Calculated properties

formula	symmetry	system	method	remark	result	expt.
Li3WO4	P-1	-	r2SCAN	-	magnetic moment per atom 0.0 μB per atom	-
Nd₂O₂Se	P-3m1, no. 164	-	r2SCAN	-	ρ_calc 6.78 g cm⁻³; ΔE vs. competing phases -119 meV atom⁻¹	-
beta-Mg3As2	P-3m1	-	r2SCAN	-	magnetic moment per atom 0.0 μB per atom	-
AlNi	R-3m, no. 166	-	LDA	-	density of states N(E) averaged over approximately EF ± 0.2 eV 0.369 states/eV per atom; average Fermi velocity 6.712 10⁵ m/s	-
DyTl₄	Cmmm, no. 65	-	r2SCAN	-	ρ_calc 12.02 g cm⁻³; total density of states (TDOS) at EF 0.495 per eV per atom	-
HgZnS₂	P3m1, no. 156	-	LDA	-	directional harmonic mean hole mass ⟨1/mh*⟩⁻¹ 0.146 m_e	-
A15 Mo₃Ge	Pm-3n, no. 223	-	r2SCAN	-	heat of formation -0.2 eV/atom	formation enthalpy -0.0544 eV/atom
NaScS₂	R-3m, no. 166	-	HSE06	-	average volume per atom 20 Å³/atom	-
Mg₃B₅C	P-62m, no. 189	-	PBE	-	K0 159 GPa	-
B1 ScAs	-	+1.2% biaxial strain in the (001) plane	r2SCAN	-	lowest Γ-point phonon frequency excluding acoustic modes (imaginary reported as negative) 216.1 cm⁻¹; basal-plane ρe-ph at 300 K 20.26 uOhm cm; ρc (phonon-limited, 300 K) 18.32 uOhm cm; λep 0.102; electron mean free path at 300 K 29.58 nm	unstrained ScAs (Fm-3m): resistivity 219 μΩ cm (powder, 300 K, four-lead)
Ge₃C	P3m1, no. 156	-	LDA	-	lowest Γ-point phonon frequency excluding acoustic modes (imaginary reported as negative) 49.55 cm⁻¹	-
Cs₂KMgCl₅	Pmm2, no. 25	-	r²SCAN+rVV10	-	heat of formation -2.3 eV/atom	-
InGaAl₂N₄	I-42m, no. 121	-	PET-OMAD-S+D3(BJ) (machine-learned potential)	-	average volume per atom 12 Å³/atom	-
CdZnSe2	R3m	-	PET-OMAD-S (machine-learned potential)	-	average volume per atom 25 Å³/atom	-
Cs₂Cu₄ClF₁₁	C2, no. 5	-	r2SCAN	-	ρ_calc 4.52 g cm⁻³; cohesive energy per atom 3.58 eV/atom	-
GaTaO₄	Cmmm, no. 65	temperature: 300	Boltzmann equation in PET-OMAD, on a structure that the potential relaxed and DFT didn't	-	mean phonon thermal conductivity κph at 300 K from the Peierls-Boltzmann equation with a learned interatomic potential 14.89 W/(m·K); κph at 300 K along the most thermally conductive direction, from the BTE using a machine learning potential (MLP) 23.99 W/(m·K); smallest principal value of the MLIP-based BTE lattice thermal conductivity tensor at 300 K 6.44 W/(m·K); max/min LTC anisotropy at 300 K (MLIP-BTE) 3.72; average isotopically pure lattice thermal conductivity at 300 K (BTE, machine-learning potential) 14.94 W/(m·K); phonon ⟨Γ/ω⟩ at 300 K (MLIP, BTE) 2.5 %	-
K2CuAs	Cmcm	-	r2SCAN	-	average volume per atom 28 Å³/atom	-
Au2Bi	Fd-3m	at 6 GPa	PBEsol	-	density of states N(E) averaged over approximately EF ± 0.2 eV 0.220 states/eV per atom; GH 36.71 GPa; Young's modulus (Voigt–Reuss–Hill average) 102.0 GPa; elastic tensor component C11 192.9 GPa; elastic tensor component C12 134.7 GPa; elastic tensor component C44 42.86 GPa	-
LiLuO2	I41/amd	element: Li	a learned potential, harmonic, on a structure that the potential relaxed and DFT didn't	-	lowest zone-center optical phonon frequency (MLIP, imaginary shown as negative) 123 cm⁻¹; highest Γ-point phonon frequency without LO-TO splitting (machine-learning potential) 540 cm⁻¹; minimum phonon frequency over cell-doubling q-points with a machine-learned interatomic potential (negative values denote imaginary frequencies) 66 cm⁻¹; largest imaginary phonon frequency from a machine-learning potential (given as negative, 0 if none) 0 cm⁻¹; MLIP maximum phonon frequency 700 cm⁻¹; average vibrational frequency calculated with a machine-learned force field 306 cm⁻¹	-
RbNbS₂	P6₃/mmc, no. 194	-	HSE06	-	calculated VBM–CBM gap 0.9 eV	-
Sc2Fe3As	P63/mmc	-	r2SCAN	the magnetic order is undecided	highest magnetic moment on any atom 2.44 Bohr magnetons; spontaneous magnetization 0.00 T; absolute value of the spin polarization at EF 0.0 %; ferromagnetic stabilization energy relative to the lowest competing magnetic order -3 meV per magnetic atom	-
Ba₂CdAs₂	Cmc2₁, no. 36	-	HSE06	-	calculated VBM–CBM gap 1.1 eV	-
GeSe	P6₃mc, no. 186	-	rev-vdW-DF2	-	average volume per atom 29 Å³/atom	GeSe (Pnma): volume 22.57 Å³/atom (diffraction)
LiTiP₂S₆	C2, no. 5	-	r²SCAN+rVV10	-	ρ_calc 2.54 g cm⁻³; ΔE vs. competing phases 16 meV atom⁻¹; cohesive energy per atom 4.06 eV/atom	-